Simulation summary

* cubic O3SrTi, +3% biaxial strain in the (001) plane: HSE calculated direct band gap 3.584 eV; vs experiment: unstrained O3SrTi (cubic perovskite, Pm-3m): smallest direct gap 3.75 eV (Γ-Γ)
* crystal of BAs grown at anion share 0.5 and a temperature of 900 °C, with beryllium doping of 10^17 per cm³: VASP (PBEsol with hybrid band edges) common logarithm of the number of holes per cubic centimeter 16.95, log₁₀(solubility/cm⁻³) 19.22, solute supersaturation Δμ -0.944 eV
* rubidium copper cobalt fluoride RbCuCoF7 (No. 6): r²SCAN+U magnetic moment per atom 0.00 μB per atom
* magnesium titanium hydride Mg3TiH8 (No. 221): r²SCAN maximum atomic magnetic moment μ_max 0.86 μB, saturation magnetization 0.00 T, energy of the lowest non-ferromagnetic order relative to the ferromagnetic state -243 meV per magnetic atom
* BiPS4 (P-1): r²SCAN, of the electrons alone birefringence magnitude 0.691, refractive index n 2.587
* rubidium vanadium chloride RbVCl6 (No. 148): r²SCAN+rVV10 magnetic moment per atom 0.00 μB per atom
* cubic CV, P_{C} center, 1 in 16: PW91 N(E) within ~0.4 eV of EF 0.529 states/eV per atom
* AlAs2Ga2N (No. 119): PET-OMAD-S+D3(BJ) (machine-learned potential) min. optical phonon freq. at Γ (imag. as negative) 71.10 cm-1
* NbCo3 (P63/mmc): r²SCAN theoretical density 9.28 g cm⁻³, cohesive energy 5.18 eV atom⁻¹, total density of states (TDOS) at EF 0.63 per eV per atom
* intermetallic TbCd3 (No. 63): GGA-PBE volume 24.0 Å³ per atom; vs experiment: volume 23.16 Å³/atom (diffraction)
* Ag3B6IO10 (No. 160): r²SCAN theoretical density 4.63 g cm⁻³, decomposition energy (negative if stable) 32 meV/atom, cohesive energy 5.75 eV atom⁻¹
* BaLaO9RbTi3 (No. 31): r²SCAN volume 12.5 Å³ per atom